P6222 NbGe2(10-10) on P4/nmm LaOF(100) / r2SCAN+rVV10 / minimum interfacial distance 1.93 Å / interface dipole potential 1.74 eV
ScAl2Sn (I4/mmm, No. 139) / DFT (r2SCAN) / D(EF) 0.31 per eV per atom
Fe66Co20Y14 glass / DFT (r2SCAN) (remark: a learned potential made the glass) / density d 7.05 g/cc
CaZn3O4 (Cm, No. 8), Li_Zn, 2a site at x = 0.24, y = 0, z = 0.89, growth conditions giving the lowest defect formation energy / r2SCAN with HSE06 band edges / E_form at the VBM (q = +1) 1.02 eV / E_form at the VBM (q = 0) 1.45 eV / E_form at the VBM (q = -1) 2.37 eV
cubic boron phosphide / DFT (r2SCAN) / wavenumber of the most intense infrared band 819 cm-1 / intensity of the strongest IR band 77.9 km/mol / total IR intensity 77.9 km/mol / maximum polar-mode LO frequency ωLO 823 cm-1 [measured: zone-centre LO phonon 829 cm⁻¹ (zincblende)]
lithium magnesium germanate (Li2MgGeO4) (Pmn21, No. 31) / hybrid DFT (HSE06) / theoretical smallest direct gap 5.85 eV / theoretical fundamental gap including spin–orbit effects 5.85 eV [measured: band gap 5.47 eV (orthorhombic Pmn2_1, powder, 300 K, diffuse reflectance spectroscopy)]
In2SiTe (I-42d, No. 122) / r2SCAN+rVV10 and r2SCAN / dimensionless Fröhlich coupling strength for electrons 0.116 / electron polaron stabilization energy 2.4 meV / polaron effective mass m*p (electron) 0.063 m0 / hole Fröhlich coupling constant 0.266 / Eb (hole polaron) 5.5 meV / hole polaron effective mass 0.31 m0
Zr2SnSb3 (P-4m2, No. 115) / DFT (r2SCAN) / plasma frequency 3.34 eV / rms electron group velocity at EF 5.64 ×10⁵ m/s / ρ·λ 27.0 ×10⁻¹⁶ Ω m² / ωp,min 1.79 eV / ħω_p (max) 3.90 eV / product of resistivity and electron mean free path along the most favourable axis 20.6 ×10⁻¹⁶ Ω m²
Al4Si3GeO14 (R-3m, No. 166), at the lattice parameters of Sc4Si3GeO14 / hybrid DFT (HSE06) / theoretical minimum direct band gap 4.489 eV / 50th-percentile optical transition energy 12.97 eV
CaPdF6 (P-31c, No. 163) / hybrid DFT (HSE06) / theoretical Eg 4.39 eV
TiCr2Al5 (I4/mmm, No. 139) / DFT (r2SCAN) / shear modulus 78.1 GPa / tensile modulus 189 GPa / Poisson's ratio σ 0.21 / ρ_calc 3.95 g/cc / bulk modulus (K) 108 GPa / universal elastic anisotropy index 0.90
Sc2NiSb (Amm2, No. 38) / hybrid DFT (HSE06) / min. optical phonon freq. at Γ (imag. as negative) 96.73 cm-1
PtZnGe (F-43m, No. 216) / DFT (r2SCAN) / D(EF) 0.39 per eV per atom
PdAu2Bi (Pmmn, No. 59) / DFT (r2SCAN) / unscreened Drude ħω_p 4.71 eV / unscreened plasma energy (minimum over polarisation directions) 4.04 eV / lowest plasmon excitation energy 10.78 eV / plasmonic FOM (−Re ε/Im ε) at 633 nm 0.43 / solar absorptivity of the opaque material 34 % / visible light transmittance of a 10 nm film 21 %
Ca2PtZn (Amm2, No. 38) / DFT (r2SCAN) / nearest-neighbour Pt–Zn distance 2.53 Å / nearest-neighbour Ca–Zn distance 3.03 Å / nearest-neighbour Ca–Pt distance 3.06 Å
Na2LaYTe4 (P2/m, No. 10) / r2SCAN+rVV10 / VB1–VB2 splitting 0.00 eV
SmNiGe (Pnma, No. 62) / DFT (r2SCAN) / volume per atom 18.4 Å³/atom
YRh2NiB (P4/mmm), +2% uniaxial strain along [100] / WC / electronic DOS in a window of about ±0.2 eV centered on the Fermi energy 0.066 states/eV per atom
K2Cu3RuF12 (R-3m), 99Ru Mössbauer spectrum / DFT (r2SCAN) / isomeric shift of ruthenium referred to Ru metal -0.33 mm/s / e²qQ for Ru -1.81 mm/s / electric field gradient Vzz at Ru -23.4 ×10²¹ V/m² / asymmetry parameter η of the Ru EFG tensor 0.18
KTlIn2I8 (I-4m2, No. 119) / r2SCAN+rVV10 / average Bader charge of K 0.85 e / average Bader charge of Tl 0.65 e / average Bader charge of In 1.17 e / average Bader charge of I -0.48 e
Y6Co2Ga(101) surface (Immm, No. 71), terminated by Ga over YCo / DFT (r2SCAN) / workfunction 3.61 eV
Pt(001)/Si-terminated La2SiO5(010) (X1 oxyorthosilicate type) / r2SCAN+rVV10 / film–substrate separation 1.89 Å
TlPbMnCl6 (P1, No. 1) / r2SCAN+U+rVV10 / E_f -1.27 eV/atom
amorphous 35.1Ta2O5–64.9ZrO2 (mol%) / r2SCAN+rVV10 (remark: a learned potential made the glass) / volumetric mass density 6.840 g/cc / tensile modulus 111.139 GPa / mean cationic coordination number ⟨CN⟩ 6.141 / mean nearest-neighbour bond distance 2.051 Å / E_form -3.310 eV/atom